B4 Hf1 Mg1 (space group Immm, no. 71); DFT-r2SCAN; hull distance: 55 meV atom⁻¹; atomization energy per atom: 6.04 eV/atom; electronic DOS g(EF): 0.19 per eV per atom; band value of the electronic specific heat coefficient: 2.76 mJ/(mol K²); D_calc: 6.96 g/cm³; formation energy with SOC: -0.571 eV/atom
La4 Rh3 (space group R-3m, no. 166); DFT-r2SCAN; hull distance: 82 meV atom⁻¹; atomization energy per atom: 5.23 eV/atom; electronic DOS g(EF): 0.36 per eV per atom; band value of the electronic specific heat coefficient: 5.95 mJ/(mol K²); D_calc: 7.94 g/cm³
Y4Sb2TeSe (space group P2/m); r²SCAN+rVV10; hull distance: 26 meV atom⁻¹; atomization energy per atom: 5.14 eV/atom; electronic DOS g(EF): 0.38 per eV per atom; band value of the electronic specific heat coefficient: 7.12 mJ/(mol K²); D_calc: 5.98 g/cm³; formation energy with SOC: -1.613 eV/atom
In1 Lu2 Ni2 (space group Cmmm, no. 65); DFT-r2SCAN; hull distance: 0.0 meV atom⁻¹; atomization energy per atom: 4.63 eV/atom; electronic DOS g(EF): 0.49 per eV per atom; band value of the electronic specific heat coefficient: 5.75 mJ/(mol K²); D_calc: 10.15 g/cm³
Ca3 Mn1 N8 Nb3 (space group R-3m, no. 166); DFT-r2SCAN; hull distance: 62 meV atom⁻¹; atomization energy per atom: 5.64 eV/atom; electronic DOS g(EF): 0.17 per eV per atom; band value of the electronic specific heat coefficient: 5.9 mJ/(mol K²); D_calc: 5.06 g/cm³
As1 Pt3 V12 (space group Pmmm, no. 47); DFT-r2SCAN; hull distance: 18 meV atom⁻¹; atomization energy per atom: 5.23 eV/atom; electronic DOS g(EF): 1.22 per eV per atom; band value of the electronic specific heat coefficient: 46.1 mJ/(mol K²); D_calc: 9.73 g/cm³; formation energy with SOC: -0.492 eV/atom
FeSn2 (space group Fddd); DFT-r2SCAN; hull distance: 159 meV atom⁻¹; atomization energy per atom: 3.57 eV/atom; electronic DOS g(EF): 0.40 per eV per atom; band value of the electronic specific heat coefficient: 2.85 mJ/(mol K²); D_calc: 8.25 g/cm³; formation energy with SOC: 0.163 eV/atom
Co1 Hf5 Ru4 (space group P4/mmm, no. 123); DFT-r2SCAN; hull distance: 12 meV atom⁻¹; atomization energy per atom: 6.93 eV/atom; electronic DOS g(EF): 0.31 per eV per atom; band value of the electronic specific heat coefficient: 7.4 mJ/(mol K²); D_calc: 13.49 g/cm³; formation energy with SOC: -0.771 eV/atom
Mn1 Pd2 Te6 (space group C2/m, no. 12); r²SCAN+rVV10; hull distance: 55 meV atom⁻¹; atomization energy per atom: 3.36 eV/atom; electronic DOS g(EF): 0.40 per eV per atom; band value of the electronic specific heat coefficient: 8.46 mJ/(mol K²); D_calc: 7.15 g/cm³; formation energy with SOC: -0.317 eV/atom
Co5 Ga6 (space group Immm, no. 71); DFT-r2SCAN; hull distance: 11 meV atom⁻¹; atomization energy per atom: 3.88 eV/atom; electronic DOS g(EF): 0.40 per eV per atom; band value of the electronic specific heat coefficient: 10.3 mJ/(mol K²); D_calc: 8.68 g/cm³
SrCa3Al8 (space group R3m); DFT-r2SCAN; hull distance: 11 meV atom⁻¹; atomization energy per atom: 3.40 eV/atom; electronic DOS g(EF): 0.43 per eV per atom; band value of the electronic specific heat coefficient: 12.1 mJ/(mol K²); D_calc: 2.69 g/cm³
Bi2 Ir1 (space group C2/m, no. 12); r²SCAN+rVV10; hull distance: 46 meV atom⁻¹; atomization energy per atom: 4.24 eV/atom; electronic DOS g(EF): 0.43 per eV per atom; band value of the electronic specific heat coefficient: 3.06 mJ/(mol K²); D_calc: 13.13 g/cm³; formation energy with SOC: 0.057 eV/atom
Al4 Cu3 Mn1 (space group P4/mmm, no. 123); DFT-r2SCAN; hull distance: 32 meV atom⁻¹; atomization energy per atom: 3.89 eV/atom; electronic DOS g(EF): 0.23 per eV per atom; band value of the electronic specific heat coefficient: 4.24 mJ/(mol K²); D_calc: 5.61 g/cm³
Ir1 Mg1 Ni1 Zr1 (space group F-43m, no. 216); DFT-r2SCAN; hull distance: 26 meV atom⁻¹; atomization energy per atom: 5.38 eV/atom; electronic DOS g(EF): 0.59 per eV per atom; band value of the electronic specific heat coefficient: 5.56 mJ/(mol K²); D_calc: 9.65 g/cm³; formation energy with SOC: -0.575 eV/atom
MnRh5 (space group P4/mmm); DFT-r2SCAN; hull distance: 32 meV atom⁻¹; atomization energy per atom: 5.20 eV/atom; electronic DOS g(EF): 1.02 per eV per atom; band value of the electronic specific heat coefficient: 14.40 mJ/(mol K²); D_calc: 11.53 g/cm³
Ag3 Ge2 Sr1 (space group C2/m, no. 12); DFT-r2SCAN; hull distance: 76 meV atom⁻¹; atomization energy per atom: 3.25 eV/atom; electronic DOS g(EF): 0.47 per eV per atom; band value of the electronic specific heat coefficient: 6.72 mJ/(mol K²); D_calc: 7.26 g/cm³
Ca1 In2 Y1 (space group P4/mmm, no. 123); DFT-r2SCAN; hull distance: 9 meV atom⁻¹; atomization energy per atom: 3.34 eV/atom; electronic DOS g(EF): 0.47 per eV per atom; band value of the electronic specific heat coefficient: 4.48 mJ/(mol K²); D_calc: 5.45 g/cm³
C6 Hf1 Ta5 (space group C2/m, no. 12); DFT-r2SCAN; hull distance: 0.0 meV atom⁻¹; atomization energy per atom: 8.42 eV/atom; electronic DOS g(EF): 0.29 per eV per atom; band value of the electronic specific heat coefficient: 8.3 mJ/(mol K²); D_calc: 14.15 g/cm³; formation energy with SOC: -0.764 eV/atom
Ca1 Ge1 (space group Cmcm, no. 63); DFT-r2SCAN; hull distance: 17 meV atom⁻¹; atomization energy per atom: 3.72 eV/atom; electronic DOS g(EF): 0.39 per eV per atom; band value of the electronic specific heat coefficient: 1.84 mJ/(mol K²); D_calc: 3.79 g/cm³
Sr3ZnGa (space group Cmcm); r²SCAN+rVV10; hull distance: 23 meV atom⁻¹; atomization energy per atom: 2.37 eV/atom; electronic DOS g(EF): 0.63 per eV per atom; band value of the electronic specific heat coefficient: 7.45 mJ/(mol K²); D_calc: 3.95 g/cm³
YAg2Zn2 (space group C2/m); DFT-r2SCAN; hull distance: 76 meV atom⁻¹; atomization energy per atom: 2.80 eV/atom; electronic DOS g(EF): 0.34 per eV per atom; band value of the electronic specific heat coefficient: 4.00 mJ/(mol K²); D_calc: 7.75 g/cm³
Pd4Pt7Sb (space group C2/m); DFT-r2SCAN; hull distance: 47 meV atom⁻¹; atomization energy per atom: 5.00 eV/atom; electronic DOS g(EF): 1.16 per eV per atom; band value of the electronic specific heat coefficient: 32.9 mJ/(mol K²); D_calc: 17.06 g/cm³; formation energy with SOC: -0.099 eV/atom
Ag1 Se5 (space group Cc, no. 9); r²SCAN+rVV10; hull distance: 138 meV atom⁻¹; atomization energy per atom: 2.69 eV/atom; electronic DOS g(EF): 0.37 per eV per atom; band value of the electronic specific heat coefficient: 5.28 mJ/(mol K²); D_calc: 5.01 g/cm³
B1 Mo1 W2 (space group Cmcm, no. 63); DFT-r2SCAN; hull distance: 112 meV atom⁻¹; atomization energy per atom: 7.09 eV/atom; electronic DOS g(EF): 0.51 per eV per atom; band value of the electronic specific heat coefficient: 4.80 mJ/(mol K²); D_calc: 14.86 g/cm³; formation energy with SOC: -0.143 eV/atom
Ge1 Pd1 Sc1 (space group P-6m2, no. 187); DFT-r2SCAN; hull distance: 48 meV atom⁻¹; atomization energy per atom: 4.93 eV/atom; electronic DOS g(EF): 0.44 per eV per atom; band value of the electronic specific heat coefficient: 3.12 mJ/(mol K²); D_calc: 7.18 g/cm³; vs lab value: Ge1 Pd1 Sc1 (P-62m): Sommerfeld coefficient = 6.39 mJ/(mol K²) (from 1 to 5 K, from the heat capacity, on a polycrystal)
BaSrAgIn (space group Amm2); DFT-r2SCAN; hull distance: 75 meV atom⁻¹; atomization energy per atom: 2.63 eV/atom; electronic DOS g(EF): 0.81 per eV per atom; band value of the electronic specific heat coefficient: 7.64 mJ/(mol K²); D_calc: 5.04 g/cm³
Cu8 Ga1 (space group I4/mmm, no. 139); DFT-r2SCAN; hull distance: 5 meV atom⁻¹; atomization energy per atom: 3.82 eV/atom; electronic DOS g(EF): 0.30 per eV per atom; band value of the electronic specific heat coefficient: 6.48 mJ/(mol K²); D_calc: 9.08 g/cm³
Fe4BiAs12 (space group Im-3); DFT-r2SCAN; hull distance: 77 meV atom⁻¹; atomization energy per atom: 3.28 eV/atom; electronic DOS g(EF): 0.27 per eV per atom; band value of the electronic specific heat coefficient: 10.7 mJ/(mol K²); D_calc: 7.44 g/cm³; formation energy with SOC: -0.025 eV/atom
Ag2 Cl8 Ir1 Rb1 (space group P-1, no. 2); r²SCAN+rVV10; hull distance: 45 meV atom⁻¹; atomization energy per atom: 3.04 eV/atom; electronic DOS g(EF): 0.44 per eV per atom; band value of the electronic specific heat coefficient: 12.4 mJ/(mol K²); D_calc: 4.34 g/cm³; formation energy with SOC: -0.943 eV/atom
Ba2 Ga4 In3 Zn1 (space group P-4m2, no. 115); DFT-r2SCAN; hull distance: 41 meV atom⁻¹; atomization energy per atom: 2.86 eV/atom; electronic DOS g(EF): 0.35 per eV per atom; band value of the electronic specific heat coefficient: 8.2 mJ/(mol K²); D_calc: 6.35 g/cm³
Mg5 Y2 (space group Ibam, no. 72); DFT-r2SCAN; hull distance: 86 meV atom⁻¹; atomization energy per atom: 2.41 eV/atom; electronic DOS g(EF): 0.85 per eV per atom; band value of the electronic specific heat coefficient: 14.07 mJ/(mol K²); D_calc: 2.71 g/cm³
Ba1 F11 Ta2 (space group Ibam, no. 72); DFT-r2SCAN; hull distance: 81 meV atom⁻¹; atomization energy per atom: 5.56 eV/atom; electronic DOS g(EF): 0.07 per eV per atom; band value of the electronic specific heat coefficient: 2.2 mJ/(mol K²); D_calc: 4.98 g/cm³; formation energy with SOC: -3.582 eV/atom